DFT results

With r2SCAN+U, we obtain for Ba2NpO10P2 in C2/m, No. 12 an other spins edge below the valence band top of 0.04 eV and an other spins edge above the conduction band bottom of 0.44 eV.

With DFT (r2SCAN), we obtain for La2YGa2 in P4/mbm a permittivity at 633 nm (ε1) of -2.2 and a permittivity at 633 nm (ε2) of 10.

When unstrained SnO2 (P42/mnm) is measured, the volume is 11.92 Å³/atom (diffraction). With optB88-vdW, we obtain for rutile SnO2 in P42/mnm (+1% biaxial strain in the (100) plane) a volume of 12.6 Å³ per atom.

With DFT (r2SCAN), we obtain for AgCu10La in Pmmm, No. 47 an absorption of a small sphere in water (400 to 700 nm) of 20 μm²/μm³ and an absorption of a small sphere in water (700 to 1350 nm) of 4.0 μm²/μm³.

With DFT (r2SCAN), we obtain for CuNi5Ti4 in P4/mmm, No. 123 a unscreened plasma energy of free electrons of 4.13 eV, a least unscreened plasma energy over polarisations of 2.63 eV, a lowest plasmon of 14.99 eV, a sunlight absorbed by an opaque piece of 42 %, a daylight through a 10 nm film of 25 % and a width of hyperbolic range of 0.00 eV.

Calculations on Pd24CuEr4Na3O32 in Imm2, No. 44 with DFT (r2SCAN) yield a formation energy of -1.23 eV per atom.

Calculations on HfSr6O8 in Fm-3m, No. 225 with DFT (r2SCAN) yield a rms displacement along one axis at 298 K (Sr) of 0.081 Å, a rms displacement along one axis at 298 K (Hf) of 0.060 Å and a rms displacement along one axis at 298 K (O) of 0.081 Å.

When Y2C (R-3m) is measured, the work function is 2.9 eV (polycrystal, photoelectron spectroscopy). Calculations on anti-CdCl2-type Y2C(10-14) surface with r2SCAN+rVV10 yield a work function of 2.82 eV.

With DFT (r2SCAN), we obtain for NpAcO5 in Immm, No. 71 an electron density of states mass of 39 m_e, an effective density of conduction states at 300 K of 6e+21 per cm³, a distance to the next conduction band of 0.41 eV, a hole mass of 1.5 m_e, a hole density of states mass of 2.2 m_e and an effective density of valence states at 300 K of 8.1e+19 per cm³.

Calculations on holes in MgNi3B2 in P6422 with r2SCAN with spin–orbit coupling (remark: The undoped crystal's own electrons and holes change the coefficient by 10 μV/K or more up to 10²¹ per cm³ at 300 K, up to 10²¹ at 600 K and up to 10²¹ at 900 K, and the second set's often at heavier doping and lower temperature too. Those values hang on the overlap, and on giving electrons and holes the same relaxation time. r2SCAN can close a real gap) yield a Seebeck coefficient at 300 K (doping 1e+18 per cm³) of 28 μV/K, a Seebeck coefficient at 300 K (doping 1e+19 per cm³) of 28 μV/K, a Seebeck coefficient at 300 K (doping 1e+20 per cm³) of 30 μV/K and a Seebeck coefficient at 300 K (doping 1e+21 per cm³) of 42 μV/K.

With QSGW, we obtain for pyrite-type GeN2 (-0.5% (001) biaxial strain) a calculated band gap of 4.76 eV.

With BEEF-vdW, we obtain for Cu2Ni5Cr in I4/mmm, No. 139 (remark: doubtful) a volume of 11.4 Å³ per atom.

With DFT (r2SCAN), we obtain for BeCu2GeS4 in I-42m, No. 121 a largest Pockels coefficient of 1.59 pm/V, a largest n3r of 35.4 pm/V and a largest n3r over the permittivity along the field of 3.52 pm/V.

With PET-MAD-S 1.6+D3(BJ) (machine-learned potential), we obtain for TaSrF7(010) surface in P21/m, No. 11 (7.2-Å-thick slab) a surface energy of 0.40 J/m².

Calculations on Si2C3 in I-4m2, No. 119 with DFT (PBEsol) yield a volume of 9.4 Å³ per atom.

Calculations on SrPd4B in Pnma with DFT (r2SCAN) yield a resistivity times mean free path along worst axis of 41.7 ×10⁻¹⁶ Ω m².